formula & symmetry & system & method & remark & result & observed \\
\hline
beta-digallium triselenide & - & - & r2SCAN & - & average self-force constant of Ga 153 N/m; average self-force constant of Se 130 N/m & - \\
amorphous Si77Sr14Mg9 oxide & - & - & r2SCAN+rVV10 & a learned potential made the glass & k_min(300 K) in the Cahill-Pohl model 0.98 W/(m·K); κ_min (Cahill-Pohl, high-T limit) 1.1 W/(m·K); longitudinal sound velocity v_l 5.44 km/s; transverse elastic wave velocity 3.21 km/s & - \\
copper nitrate & P1̄ & - & r2SCAN+rVV10 & - & incompressibility 37 GPa & - \\
Ta4CTe5 & C2/m & - & r2SCAN & - & imaginary part of the interband dielectric function at 0.5 eV 32; imaginary part of the interband dielectric function at 0.75 eV 24; imaginary part of the interband dielectric function at 1 eV 16; imaginary part of the interband dielectric function at 1.25 eV 15; imaginary part of the interband dielectric function at 1.5 eV 14; imaginary part of the interband dielectric function at 2 eV 12 & - \\
MnFe₂ & C2/m & - & r2SCAN & - & C44 86.7 GPa; C55 59.0 GPa; C66 88.6 GPa; C15 -22.2 GPa; C25 3.8 GPa; C35 25.7 GPa & - \\
Cu3Sn & I4/mmm & on the lattice of Cu3Ge & PBEsol & - & basal-plane resistivity scaling figure of merit (ρ_0λ) 8.619 10⁻¹⁶ Ω m² & - \\
Gd₃GaO₆(110) with a Ni₃Ge(100) overlayer & - & - & r2SCAN+rVV10 & this method failed a lab check: work of separation & work of separation per unit area 1.44 J m-2 & - \\
spinel cadmium chromium selenide & Fd3̄m & - & r2SCAN0 & - & incompressibility 77 GPa & bulk modulus 81 GPa (powder, 300 K, synchrotron XRD in helium) \\
LiPtF₆ & R3̄ & - & r2SCAN & - & magnitude of m_s(Pt) with SOC 0.21 μB; total spin moment (SOC included) 0.52 μB per formula unit & - \\
Sr₂CaNBi & P4/mmm & - & r2SCAN & - & volume per atom 26.9 Å^3/atom & - \\
C₆H₂PO₂F₅ & P2₁ & missing oxygen atom, site at 0.26 0.17 0.03, multiplicity 2, Wyckoff letter a & r2SCAN+rVV10 with HSE06 band edges & - & number of singly occupied orbitals in the +1 charge state 1; number of singly occupied orbitals in the 0 charge state 0.00 & - \\
CuNiV4O12 & P-1 & temperature: 300 & r2SCAN+U & - & four-phonon contribution to the total scattering rate of heat-carrying phonons at 300 K (BTE, r2SCAN+U) 9.5 %; r2SCAN+U BTE phonon MFP at 50% thermal conductivity accumulation at 300 K 8.0 nm & - \\
ZrZn₂Ge & I4/mmm & - & r2SCAN & - & per-atom electron population of the occupied Zr(4d) states 3.7; occupied Zr 4d band center relative to the Fermi level -1.90 eV; per-atom electron population of the occupied Zn(3d) states 9.9; occupied Zn 3d band center relative to the Fermi level -7.43 eV; per-atom electron population of the occupied Ge(4s) states 1.4; occupied Ge 4s band center relative to the Fermi level -8.41 eV & - \\
MgMn2Rh3 & P4/mmm & (101) surface, 11.4 Å film & HSE06 & doubtful: it includes the strain energy of another functional's geometry & γ_surf 1.81 J m-2 & - \\
TaPt₂/4H-SiC(0001̄) & - & - & r2SCAN & - & energy per unit interface area 1.57 J m-2 & - \\
MnAlCl₅ & C2/c & - & HSE06 & - & calculated band gap E_g 5.21 eV & - \\